Computed values

Sr₂SnO₄ (space group P4₂/ncm, #138) by BEEF-vdW => atomic volume 16 A^3/atom
CaZn₁₁ (space group I4₁/amd, #141) by r2SCAN => atomic volume 15 A^3/atom
Ga₂AsSb (space group I4̄2d, #122) by PET-OMat-S (machine-learned potential) => atomic volume 27 A^3/atom
HfNb₂O₅ (space group P1̄, #2) by r2SCAN => atomic volume 14 A^3/atom
C₆H₄BBrO₂ (space group C2/c, #15), (001) plane strained biaxially by -2.25% by HSE06+D3 => atomic volume 12 A^3/atom; vs observed: unstrained C6H4BBrO2 (C2/c): volume = 12.09 Å³/atom (120 K, diffraction)
C8H17B10NO (space group P21) by r2SCAN+rVV10 => atomic volume 9 A^3/atom
HfSeTe (space group P3̄m1, #164) by rVV10 => atomic volume 28 A^3/atom
Ca₅YSe₆ (space group C2/m, #12) by r2SCAN+rVV10 => atomic volume 25 A^3/atom
Y3CBi (space group P4/mbm) by r2SCAN => atomic volume 24 A^3/atom
TaNb₅AlSn (space group Pmm2, #25) by r2SCAN => atomic volume 18 A^3/atom
Cu6InSn (space group P-6m2), -0.75% biaxial strain in the (0001) plane by PET-OMat-S (machine-learned potential) => atomic volume 14 A^3/atom
CsRbLi₂Zn₂O₄ (space group C222, #21) by PBEsol => atomic volume 14 A^3/atom